Formula & Space group & Case & Functional & Remark & Result & experiment \\
\hline
rhombohedral ordered Sc₀.₈In₀.₂N & R3̄m & Oᵢ⁰ center, 30-atom cell & PW91 & - & calculated largest energy gap near the Fermi level 0.842 eV; calculated E_gap (HOMO-LUMO) 0.842 eV & - \\
rhombohedral barium metatitanate & R3m & Fe_Ti center, 1 in 7 & DFT-HSE06 & doubtful & calculated largest energy gap near the Fermi level 2.714 eV; total magnetization of the cell 2 μ_B & BaTiO3 (perovskite): band gap = 3.2 eV (approximate, undoped) \\
trigonal Cd₃S₂Se & P3m1 & - & PBE0@PBE & - & calculated largest energy gap near the Fermi level 2.375 eV; calculated E_gap (HOMO-LUMO) 2.375 eV & - \\
MgZn2O3 & I-4m2 & neutral Mg vacancy, under -2.4% of biaxial strain in the (001) plane, 30-atom cell & HSEsol & - & calculated largest energy gap near the Fermi level 2.394 eV; calculated E_gap (HOMO-LUMO) 0.000 eV; total magnetization of the cell 2 μ_B; largest local spin magnetic moment μ_spin 0.348 μ_B & MgZn2O3 (alloy, P63mc): band gap = 3.99 eV (film, optical transmission) \\
orthorhombic ditantalum pentoxide & Pmmn & - & HSEsol & - & calculated largest energy gap near the Fermi level 3.541 eV; calculated E_gap (HOMO-LUMO) 3.541 eV & Ta2O5 (phase not stated): band gap = 4.0 eV (n-type) \\
willemite-II Si3N4 & I-43d & Al substituting for Si, 8.33% Al & BLYP & - & calculated largest energy gap near the Fermi level 4.100 eV; calculated E_gap (HOMO-LUMO) 0.000 eV & undoped Si3N4 (amorphous): band gap = 5.0 eV (approximate value) \\
trigonal ordered LiBr₀.₅I₀.₅ & P3m1 & - & HSE06@PBE & - & calculated largest energy gap near the Fermi level 5.056 eV; calculated E_gap (HOMO-LUMO) 5.056 eV & - \\
orthorhombic ordered Sn₀.₅Si₀.₅O₂ & Cmmm & under +0.8% of biaxial strain in the (001) plane ({001} on the underlying tetragonal axes) & rSCAN & - & calculated largest energy gap near the Fermi level 2.665 eV; calculated E_gap (HOMO-LUMO) 2.665 eV & - \\